DFT results

Task: estimate the r²SCAN result for a random substitutional alloy of CaSn₀.₂₅Ru₀.₇₅O₃ (Pnma, no. 62).
Answer: ΔH_f -2.2 eV per atom

Q: What does r²SCAN give for a H_O center in glassy O-Zr (33.3 at.% Zr, balance O) (mean over sites) (remark: the same calculation in HSE06 failed its lab check; a learned potential made the glass)?
A: The charge-state transition level (+/0) referenced to the VBM is 3.74 eV, the charge-state transition level (0/−) referenced to the VBM is 3.81 eV and the charge-state transition level (+/−) referenced to the VBM is 3.78 eV.

Q: What does r²SCAN give for ordered ZnSe₀.₂₅S₀.₇₅ (R3m, no. 160)?
A: The distance to the convex hull is 10 meV atom⁻¹, the cohesive energy per atom is 3.10 eV per atom and the mass per unit volume is 4.46 g/cm^3.

Task: estimate the r²SCAN result for WPd₄Au (Pmmm, no. 47).
Answer: optical absorption per unit volume of a small spherical particle in water between 400 and 700 nm 10 μm²/μm³ and optical absorption per unit volume of a small spherical particle in water between 700 and 1350 nm 3.3 μm²/μm³

Experimentally, ThNCl (P4/nmm) has a band gap of 3.79 eV (UV-vis diffuse reflectance).
Q: What does HSE give for thorium nitride chloride (ThNCl) (P4/nmm, no. 129)?
A: The calculated bandgap energy is 3.6 eV.

Task: estimate the MACE-MPA-0 (machine-learned potential) result for Rh₅Pd₄ (I4/mmm, no. 139).
Answer: isotropic shear modulus μ (Hill approximation) 89.26 GPa, Young's modulus (Voigt–Reuss–Hill average) 233.6 GPa, c11 335.7 GPa, c12 103.3 GPa, c13 167.2 GPa and c33 280.2 GPa

Q: What does r2SCAN with spin–orbit coupling give for K₄BaH₆ (Cmcm, no. 63)?
A: The r²SCAN energy gap with spin-orbit interaction is 3.22 eV.

Q: What does CHGNet 0.3.0 (machine-learned potential) give for AuAg2 (C2/m) (-1.5% biaxial strain in the (001) plane) (remark: without LO-TO splitting)?
A: The highest Γ-point phonon frequency is 133 1/cm.

Task: estimate the r2SCAN+rVV10 result for (H₃O)₄(SO₄)₂·9H₂O (Cm, no. 8).
Answer: splitting of the top two valence bands 0.00 eV

Q: What does GGA-PBEsol give for ThTeF₂ (Pmmn, no. 59) (remark: doubtful)?
A: The average electron effective mass is 1.78 m0.

Q: What does r²SCAN give for SrRh₂Ga₉ (P6/mmm, no. 191)?
A: The incompressibility is 84 GPa.

Task: estimate the r²SCAN result for Au6Bi5 (Cmmm).
Answer: number of 5d electrons per gold atom in filled states 9.7, occupied Au 5d band center relative to the Fermi level -4.62 eV, number of 6s electrons per bismuth atom in filled states 2.0, occupied Bi 6s band center relative to the Fermi level -11.02 eV, number of 6p electrons per bismuth atom in filled states 3.2 and occupied Bi 6p band center relative to the Fermi level -3.31 eV

Task: estimate the r²SCAN result for GaB (P1, no. 1).
Answer: calculated bandgap energy 0.0 eV

Task: estimate the r2SCAN+U result for NaVO₂ (C2/m, no. 12).
Answer: average electron effective mass 3.10 m0

Q: What does r2SCAN+U give for Cs₃CuZn₂F₉ (C2/m, no. 12)?
A: The unsigned quadrupole coupling constant (QCC) of Zn is 18.8 MHz and the highest Zn NQR frequency is 5.64 MHz.

Task: estimate the HSE result for Li₃Mn₄O₈ (C2/m, no. 12).
Answer: calculated bandgap energy 2.6 eV

Q: What does HSE06 with spin–orbit coupling give for Ba₂MgP₂ (Ibam, no. 72)?
A: The thermoelectric power of the undoped crystal at 600 K is -211 μV K⁻¹ and the thermoelectric power of the undoped crystal at 900 K is -185 μV K⁻¹.

Q: What does PET-OMat-S (machine-learned potential) give for MnInCd (Pmmm, no. 47)?
A: The incompressibility is 99 GPa.

Q: What does r²SCAN give for the Pd/CdS (101̄0) contact?
A: The areal energy density of the interface is 0.63 J/m².

Task: estimate the r2SCAN+rVV10 result for Ca5Sb2Te2 (C2/m).
Answer: ΔH_f -1.4 eV per atom

Q: What does r²SCAN give for TiNbGe2As2 (P4mm)?
A: The unsigned quadrupole coupling constant (QCC) of Nb is 33.5 MHz, the highest Nb NQR frequency is 5.59 MHz, the Ge-site V_zz is -12.2 ×10²¹ V/m², the EFG asymmetry parameter η at the Ge site is 0.04, the unsigned quadrupole coupling constant (QCC) of Ge is 57.7 MHz and the highest Ge NQR frequency is 9.62 MHz.

Q: What does r2SCAN+U give for the (10-11) surface of Cr2O3 (R-3c) (ending in O over Cr, O and Cr)?
A: The outward shift δz of outer O atoms with respect to mid-slab is -0.02 Å.

Task: estimate the r²SCAN result for La3Sn7 (Cmmm).
Answer: modulus of elasticity in shear 29.6 GPa, Young's modulus 75.3 GPa, lateral contraction ratio ν 0.27, mass per unit volume 7.18 g/cm^3, inverse volume compressibility 53.5 GPa and universal elastic anisotropy (A_U) 0.69

Measurements on Eu(OH)3 (P63/m) find a refractive index of 1.735 (at 589 nm, only one index listed).
Task: estimate the r2SCAN shifted to the HSE06 gap result for Eu(OH)3 (P63/m).
Answer: real part of the refractive index at 589 nm with the electric field perpendicular to c 1.78 and c-axis refractive index at 589 nm 1.89

Q: What does r²SCAN give for FeCuZn (I4mm, no. 107)?
A: The CIELAB lightness L* is 77, the CIE a* is 9, the CIELAB yellow-blue coordinate b* is 6 and the colour coordinate C* (CIELAB) is 11.

Task: estimate the r²SCAN result for Y₄ScSe₅ (I4/m, no. 87).
Answer: VLT (10 nm film) 76 %, hyperbolic bandwidth 0.00 eV and ⟨ε_2^inter⟩ (800–2500 nm) 4.1

Q: What does GGA-PBEsol give for Cs₂PtCl₂Br₂ (Pmm2, no. 25)?
A: The lowest zone-centre optic mode frequency (negative when imaginary) is 50.09 1/cm, the mean electronic dielectric constant ε_∞ is 2.874 and the direction-averaged n(0) is 1.695.

In the lab, Ba2MnO3 (Cc) shows a volume of 17.88 Å³/atom (diffraction).
Task: estimate the r2SCAN+U result for Ba₂MnO₃ (Pnma, no. 62).
Answer: cell volume per atom 18 A^3/atom

Q: What does r2SCAN+rVV10 give for Ag₂ZnBr₂Cl₂ (Pmn2₁, no. 31)?
A: The calculated bandgap energy is 2.6 eV.

Task: estimate the r²SCAN result for YCoC (P4₂/mmc, no. 131) (species: Mg, start: crystal).
Answer: energy released on reaction with solid magnesium 0.00 eV per Mg atom and first-step mass gain due to Mg uptake 0.0 %

Task: estimate the r²SCAN result for Cs₂RbPa₂O₇ (I4/mmm, no. 139).
Answer: reflectance at 450 nm 8 %, reflectance at 550 nm 9 %, reflectance at 633 nm 8 % and reflectance at 650 nm 8 %

Q: What does r²SCAN give for PtB (P-3m1)?
A: The plasma frequency along the a axis is 3.8 eV and the Drude plasma energy ħω_p in the c direction is 2.0 eV.